When Er2LuC2 (space group #166) is calculated with DFT (r2SCAN) (remark: 4f moments left out), the magnetic moment per atom is 0.00 Bohr magnetons per atom.
We ran DFT (r2SCAN) on Zr2Co2Al (space group #71) and found that its dNN(Co–Co) is 2.44 Å, its dNN(Co–Al) is 2.46 Å and its dNN(Zr–Co) is 2.64 Å.
We ran r²SCAN+rVV10 on cubic SrF2(110) on top of orthorhombic SrBi2Ta2O9(110) and found that its work of separation is 1.22 J m⁻², its shortest interatomic distance across the interface is 2.03 Å and its interface dipole is -1.68 eV.
We ran MVS on Bi3SbTe6 (space group #166) (pressurized to 2 GPa) and found that its computed minimum vertical band gap is 0.678 eV.
We ran DFT (r2SCAN) on HfTaN (space group #129) and found that its density ρ is 14.69 g/cm^3, its decomposition energy (negative if stable) is 48 meV per atom, its cohesive energy is 7.60 eV/atom and its density of states at the Fermi level is 0.44 per eV per atom.
We ran r²SCANh on olivine-type Ca2SiSe4 and found that its formation energy per atom is -1.59 eV/atom.
We ran DFT (r2SCAN) on LiAg3Ru2O6 (space group #12) and found that its CIELAB lightness L* is 64, its CIELAB a* is 1, its b* coordinate in CIELAB colour space is -1 and its CIELAB chroma is 2.
When KV(HPO3)2 (space group #36) (temperature: 300 K) is calculated with r²SCAN+U, the thermal-conductivity-weighted median phonon group velocity is 2.7 km s⁻¹.
When conduction electrons in alpha-Na2MgPb is calculated with HSE06 + SOC, the S (600 K, doping 1e+18 cm⁻³) is -6 uV/K, the S (600 K, doping 1e+20 cm⁻³) is -40 uV/K and the S (600 K, doping 1e+21 cm⁻³) is -65 uV/K.
We ran DFT (r2SCAN) on Li2GdScF8 (space group #82) and found that its effective density of states for holes at T = 300 K is 1.3e+21 per cm³, its energy separation to the next valence band of the same spin is 0.04 eV and its depth of the opposite-spin valence-band top below the VBM is 0.39 eV.
When Yb5Co4Si14 (space group #14) is calculated with DFT (r2SCAN), the ħω_p is 0.86 eV, the rms band velocity at the Fermi level is 0.83 ×10⁵ m/s, the ρ0λ product is 71.2 ×10⁻¹⁶ Ω m², the ωp,min is 0.38 eV, the plasma frequency along the direction where it is highest is 1.18 eV and the ρλ along the most favorable axis is 45.8 ×10⁻¹⁶ Ω m².
We ran DFT (r2SCAN) on HfZrO (space group #14) and found that its elastic constant C11 is 315 GPa, its elastic constant C12 is 108 GPa, its elastic constant C13 is 111 GPa, its elastic constant C22 is 321 GPa, its elastic constant C23 is 107 GPa and its elastic constant C33 is 307 GPa.
We ran r²SCAN+rVV10 on LaY3Te4 (space group #65) and found that its La-site Vzz is 0.21 ×10²¹ V/m², its electric field gradient asymmetry η at the lanthanum nucleus is 0.30, its magnitude of the La quadrupole coupling constant is 1.03 MHz and its highest La NQR frequency is 0.219 MHz.
When LaNiAgSi2 (space group #129) is calculated with DFT (r2SCAN), the La-site Vzz is 5.67 ×10²¹ V/m², the electric field gradient asymmetry η at the lanthanum nucleus is 0.00, the magnitude of the La quadrupole coupling constant is 28.3 MHz, the highest La NQR frequency is 6.06 MHz, the Ni-site Vzz is -1.22 ×10²¹ V/m² and the electric field gradient asymmetry η at the nickel nucleus is 0.00.
When PbMg15W8O40 (space group #8) is calculated with r²SCANh, the atomic volume is 12.2 Å³ per atom.
We ran DFT (r2SCAN) on RbSb(SO4)F2 (space group Pna21) and found that its dominant Raman mode frequency is 958 cm^-1, its area % of the strongest Raman peak is 12, its Raman efficiency dS/dΩ of the most intense line is 46 ×10⁻⁹ per cm per sr, its spectrally integrated Raman efficiency (all bands) is 370 ×10⁻⁹ per cm per sr and its average electronic permittivity εel is 2.66.
When a C atom occupying a Sb lattice site (CSb) in MgTa2Ir3Sb3 (space group #9) (4a site at (0.25, 0.25, 0.26)) is calculated with r²SCAN with HSE06 band edges, the (0/−1) thermodynamic transition level above the valence band edge is 0.74 eV and the (0/−1) thermodynamic transition level below the conduction band edge is 0.78 eV.
When K6PtF12 (space group R-3) is calculated with DFT (r2SCAN), the mean Bader atomic volume of potassium is 19.6 Å³, the mean Bader atomic volume of platinum is 12.5 Å³ and the mean Bader atomic volume of fluorine is 17.1 Å³.
When SrBi2O4 (space group #166) (+4.5% strain applied along the [11-20] axis) is calculated with G0W0+BSE, the EB of the lowest-lying direct exciton is 0.541 eV, the first bright exciton energy EX is 3.124 eV and the refractive index at 589 nm including excitonic effects is 2.403.
We ran DFT (r2SCAN) on Ni6ZnAl5 (space group #65) and found that its ħω_p is 6.64 eV, its rms band velocity at the Fermi level is 6.80 ×10⁵ m/s, its ρ0λ product is 7.82 ×10⁻¹⁶ Ω m², its ωp,min is 6.37 eV, its plasma frequency along the direction where it is highest is 6.87 eV and its ρλ along the most favorable axis is 7.42 ×10⁻¹⁶ Ω m².
When Ca2ZnSbP (space group #11) is calculated with r²SCAN+rVV10 and r²SCAN, the frequency of the most intense IR-active phonon is 368 cm^-1, the integrated IR intensity (strongest peak) is 583 km/mol, the total IR intensity is 2177 km/mol and the ωLO,max is 401 cm^-1.
We ran DFT (r2SCAN) on VCoB (space group #63) and found that its V-site Vzz is 1.13 ×10²¹ V/m², its electric field gradient asymmetry η at the vanadium nucleus is 0.79, its magnitude of the V quadrupole coupling constant is 1.42 MHz, its highest V NQR frequency is 0.283 MHz, its Co-site Vzz is -1.42 ×10²¹ V/m² and its electric field gradient asymmetry η at the cobalt nucleus is 0.70.
When BL HgBi2S4 is calculated with r²SCAN+rVV10, the work of separation is 0.565 J m⁻², the shear stiffness is 18.6 GPa/nm and the gap between the layers' outermost nuclei is 1.98 Å.
We ran DFT (r2SCAN) on FeNi (space group #12) and found that its (ρλ)_max (worst transport axis) is 11.5 ×10⁻¹⁶ Ω m² and its spin polarization P of the electric current is 63 %.
We ran hybrid DFT (HSE06) on the (100) surface of CdHg2Te3 (space group I-4m2) (6.9 Å film) (remark: doubtful: it includes the strain energy of another functional's geometry) and found that its surface energy per unit area is 0.19 J m⁻².
We ran r²SCAN+rVV10 on Rb2PdSe16 (space group #117) and found that its mean Bader atomic volume of rubidium is 31.6 Å³, its mean Bader atomic volume of palladium is 21.5 Å³ and its mean Bader atomic volume of selenium is 29.3 Å³.
When chalcopyrite CdGeAs2 (space group I-42d) (at 2 GPa) is calculated with DFT (r2SCAN), the computed minimum vertical band gap is 0.274 eV. Experiment gives CdGeAs2 (I-42d) at ambient pressure a band gap of 0.57 eV.
We ran hybrid DFT (HSE06) on GdMoO4 (space group #141) and found that its computed smallest direct band-gap energy Eg,dir is 1.49 eV.
We ran r²SCAN shifted to the HSE06 gap on Gd2Si2O7 (space group #62) and found that its n∞ is 1.73, its optical dielectric constant is 2.98, its n(589 nm) is 1.74, its long-wavelength birefringence is 0.012, its refractive-index anisotropy at 589 nm is 0.012 and its Abbe number (νd) is 70.
When V6C5 (space group #12) (lattice fixed to that of Nb6C5) is calculated with DFT-PBEsol, the lowest optical phonon frequency at Γ (imaginary shown as negative) is 157.6 cm^-1.
When Cu2V4O11 (space group #12) is calculated with r²SCAN+U, the atomic volume is 11.7 Å³ per atom.
We ran r²SCAN with the gap of HSE06, with independent particles on tusionite (MnSn(BO3)2) and found that its optical constant k of the film at 365 nm is 0.00 and its n_film(365 nm) is 1.85.